Computed values

- orthorhombic CaMnRhAsP (Imm2, No. 44): DFT (r2SCAN) D_calc 6.128 g/cm3, mean NN distance 2.464 Å, avg. distance from P to its 5 NNs 2.365 Å, avg. distance from As to its 5 NNs 2.466 Å
- hexagonal NiWN₂ (P6₃/mmc, No. 194): DFT (r2SCAN) formation energy -0.3 eV atom⁻¹
- hexagonal CaMg₂In₃ (P6₃/mmc, No. 194): DFT (r2SCAN) B0 40 GPa
- tetragonal BaAcMnO₄ (I4mm, No. 107): r2SCAN+U real part of the dielectric constant at a wavelength of 633 nm 3.1, imaginary part of the dielectric constant at a wavelength of 633 nm 1.7
- rhombohedral BaCu₄As₂ (R3̄m, No. 166), electrons in the conduction band: r2SCAN + SOC (remark: The undoped crystal's own electrons and holes change the coefficient by 10 μV/K or more up to 10²¹ per cm³ at 300 K, up to 10²¹ at 600 K and up to 10²¹ at 900 K, and the second set's often at heavier doping and lower temperature too. Those values hang on the overlap, and on giving electrons and holes the same relaxation time. r2SCAN can close a real gap) thermoelectric power (TEP) at 300 K with doping of 1e+18 per cubic centimetre -5 μV/K, thermoelectric power (TEP) at 300 K with doping of 1e+19 per cubic centimetre -5 μV/K, thermoelectric power (TEP) at 300 K with doping of 1e+21 per cubic centimetre -7 μV/K
- tetragonal K₂ZnV₂O₇ (P4₂/mnm, No. 136), (101) surface plane: r2SCAN+U surface energy γ 0.5 J/m²
- tetragonal Sc₅PtCu₄ (P4/mmm, No. 123): DFT (r2SCAN) plasma frequency 4.99 eV, RMS Fermi velocity 5.18 ×10⁵ m/s, interconnect figure of merit ρλ 10.6 ×10⁻¹⁶ Ω m², smallest intraband plasma frequency 3.92 eV, Drude plasma energy (maximum over directions) 5.44 eV, ρλ product along the best axis 9.10 ×10⁻¹⁶ Ω m²
- TaPd4In (C2/m): DFT (r2SCAN) absolute value of the nuclear quadrupole coupling constant of indium 109 MHz, highest zero-field quadrupole resonance frequency of the In nuclei 18.1 MHz
- rhombohedral MoFe₃Al₆Si₂ (R3̄m, No. 166), (213̄1) surface plane: DFT (r2SCAN) surface energy γ 1.6 J/m²
- monoclinic Cs₂UO₂Cl₄ (C2/m, No. 12): MACE-MPA-0 (machine-learned potential) volume 32 Å3/atom [expt.: volume = 28.58 Å³/atom (100 K, diffraction)]
- hexagonal PaZnGa (P6₃/mmc, No. 194), (202̄3) surface plane: DFT (r2SCAN) surface energy γ 1.4 J/m²
- cubic CaPbF₆ (Fm3̄m, No. 225), lithium-on-calcium substitution, at the chemical potentials of the host's decomposition phases: r2SCAN with HSE06 band edges (remark: further charges may be stable) defect formation energy at mid-gap 1.45 eV
- LaMnZn11 (C2/m): DFT (r2SCAN) plasma frequency 3.40 eV, RMS Fermi velocity 5.54 ×10⁵ m/s, interconnect figure of merit ρλ 25.9 ×10⁻¹⁶ Ω m², smallest intraband plasma frequency 2.83 eV, Drude plasma energy (maximum over directions) 4.12 eV, ρλ product along the best axis 19.3 ×10⁻¹⁶ Ω m²
- tetragonal ThGeO₄ (I4₁/a, No. 88): hybrid DFT (HSE06) magnetic moment 0.0 μB/atom
- Cu2GaIn3 (P-4m2): hybrid DFT (HSE06) volume 20 Å3/atom
- Sc6Sb2P (P-62m): DFT (r2SCAN) λ_dip (reflectance) 500 nm, reflectivity at the bottom of the spectral dip 34 %